Formula; Space group; Case; Theory; Result; observed
LaWN3; P21/m; -; DFT (PBEsol); "wavenumber of the lowest-lying optical phonon at the Brillouin zone centre (negative if imaginary) 57.16 cm-1; mean clamped-ion dielectric constant 7.386; n_avg (long-wavelength limit, mean over directions) 2.718"; -
intermetallic Ta4IrCd3; Pmmm; -; DFT (PBEsol); wavenumber of the lowest-lying optical phonon at the Brillouin zone centre (negative if imaginary) 68.10 cm-1; -
Ba4SeTe3; Pmmm; (001) biaxial strain, ε_∥ = -2.4%, ε_⊥ = 0; DFT (r2SCAN); "wavenumber of the lowest-lying optical phonon at the Brillouin zone centre (negative if imaginary) 40.36 cm-1; mean clamped-ion dielectric constant 5.357; n_avg (long-wavelength limit, mean over directions) 2.314"; -
Al5P3Sb2; R3m; lattice fixed to that of Ga5P3Sb2; DFT (r2SCAN); wavenumber of the lowest-lying optical phonon at the Brillouin zone centre (negative if imaginary) 43.69 cm-1; -
Ti2WNi; Fm-3m; +1% uniaxial strain along [001]; hybrid DFT (HSE06); wavenumber of the lowest-lying optical phonon at the Brillouin zone centre (negative if imaginary) 192.4 cm-1; -
indium niobium hydride (InNbH5); Imma; -; PET-MAD-S 1.6 (machine-learned potential); wavenumber of the lowest-lying optical phonon at the Brillouin zone centre (negative if imaginary) -635.6 cm-1; -
barium hafnium selenide (Ba2HfSe4); I4/mmm; under biaxial strain of +1.5% in the (001) plane; DFT (r2SCAN); wavenumber of the lowest-lying optical phonon at the Brillouin zone centre (negative if imaginary) 22.61 cm-1; -
C4GePbSi4; Cm; -; DFT (r2SCAN); wavenumber of the lowest-lying optical phonon at the Brillouin zone centre (negative if imaginary) 89.04 cm-1; -
Ag2CdGeS4; I-42m; ε_[100] = -2%, uniaxial; PET-OMat-S (machine-learned potential); wavenumber of the lowest-lying optical phonon at the Brillouin zone centre (negative if imaginary) 37.13 cm-1; -
copper(II) metavanadate; P-1; ε_[001] = -1%, uniaxial; hybrid DFT (HSE06); wavenumber of the lowest-lying optical phonon at the Brillouin zone centre (negative if imaginary) 99.24 cm-1; -
Al2Li2Se3Te; C2; -; PET-MAD-S 1.6 (machine-learned potential); wavenumber of the lowest-lying optical phonon at the Brillouin zone centre (negative if imaginary) 69.48 cm-1; -
BaCaSnSb2; Cmc21; -; DFT (r2SCAN); wavenumber of the lowest-lying optical phonon at the Brillouin zone centre (negative if imaginary) 35.96 cm-1; -
yttrium nickel silicide (YNi4Si); Cmmm; -; DFT (PBEsol); wavenumber of the lowest-lying optical phonon at the Brillouin zone centre (negative if imaginary) 112.2 cm-1; -
cobalt tin oxide (CoSnO2); P6_3/mmc; -; HISS; wavenumber of the lowest-lying optical phonon at the Brillouin zone centre (negative if imaginary) 44.21 cm-1; -
SnMg4O5; I4/mmm; -; MACE-MPA-0 (machine-learned potential); wavenumber of the lowest-lying optical phonon at the Brillouin zone centre (negative if imaginary) -346.4 cm-1; -
As4Ga3In2Sb; Cm; lattice fixed to that of In2Al3As4Sb; MACE-MPA-0 (machine-learned potential); wavenumber of the lowest-lying optical phonon at the Brillouin zone centre (negative if imaginary) 47.33 cm-1; -
chalcopyrite magnesium silicon arsenide; I-42d; -; DFT (r2SCAN); wavenumber of the lowest-lying optical phonon at the Brillouin zone centre (negative if imaginary) 85.83 cm-1; -
AlAs3Ga3P; R3m; -; hybrid DFT (HSE06); wavenumber of the lowest-lying optical phonon at the Brillouin zone centre (negative if imaginary) 54.21 cm-1; -
vanadium(IV) sulfide; P6_3/mmc; -; r2SCAN+D3(BJ); wavenumber of the lowest-lying optical phonon at the Brillouin zone centre (negative if imaginary) 27.42 cm-1; -
intermetallic CaAu4Bi4; I4/m; -; DFT (r2SCAN); wavenumber of the lowest-lying optical phonon at the Brillouin zone centre (negative if imaginary) 26.14 cm-1; -
PbAl2ZrO6; P-3m1; -; DFT (PBEsol); wavenumber of the lowest-lying optical phonon at the Brillouin zone centre (negative if imaginary) 51.91 cm-1; -
CdF6Si; R-3; -; DFT (r2SCAN); wavenumber of the lowest-lying optical phonon at the Brillouin zone centre (negative if imaginary) 122.7 cm-1; -
Tl2H2I3Br; Fmm2; -; DFT (r2SCAN); "wavenumber of the lowest-lying optical phonon at the Brillouin zone centre (negative if imaginary) 19.25 cm-1; mean clamped-ion dielectric constant 4.767; n_avg (long-wavelength limit, mean over directions) 2.183"; -
RbTaF3; Pm-3m; -0.75% biaxial strain in the (001) plane; DFT (r2SCAN); wavenumber of the lowest-lying optical phonon at the Brillouin zone centre (negative if imaginary) 76.81 cm-1; -
ruthenium antimonide (Ru3Sb2); P-3m1; -; DFT (PBEsol); wavenumber of the lowest-lying optical phonon at the Brillouin zone centre (negative if imaginary) 96.56 cm-1; -
AgGaSe4Si; I-4; -; DFT (PBEsol); "wavenumber of the lowest-lying optical phonon at the Brillouin zone centre (negative if imaginary) 49.09 cm-1; mean clamped-ion dielectric constant 7.864; n_avg (long-wavelength limit, mean over directions) 2.804; birefringence n_∥ − n_⊥ relative to the optic axis -0.002"; -
yttrium cobalt germanide (YCo2Ge2); I4/mmm; -; hybrid DFT (HSE06); wavenumber of the lowest-lying optical phonon at the Brillouin zone centre (negative if imaginary) 146.3 cm-1; -
F4La2Se2Sr; I4/mmm; -; hybrid DFT (HSE06); wavenumber of the lowest-lying optical phonon at the Brillouin zone centre (negative if imaginary) 66.44 cm-1; -
tetragonal lead titanium oxide; P4mm; +0.75% shear deformation between [001] and [100]; DFT (r2SCAN); "wavenumber of the lowest-lying optical phonon at the Brillouin zone centre (negative if imaginary) 98.90 cm-1; mean clamped-ion dielectric constant 5.936; n_avg (long-wavelength limit, mean over directions) 2.436"; unstrained PbTiO3 (P4mm): electronic permittivity 6.25, refractive index 2.668 (ceramic, at 633 nm, 300 K, ellipsometry)
GaInSSe; P6_3mc; +2.25% shear deformation between [1-100] and [0001]; r2SCAN+D3(BJ); wavenumber of the lowest-lying optical phonon at the Brillouin zone centre (negative if imaginary) 17.14 cm-1; -
GePdS4; P2/m; -; DFT-LDA; wavenumber of the lowest-lying optical phonon at the Brillouin zone centre (negative if imaginary) 119.7 cm-1; -
AuGdSTe; R-3m; -; rVV10; wavenumber of the lowest-lying optical phonon at the Brillouin zone centre (negative if imaginary) 22.57 cm-1; -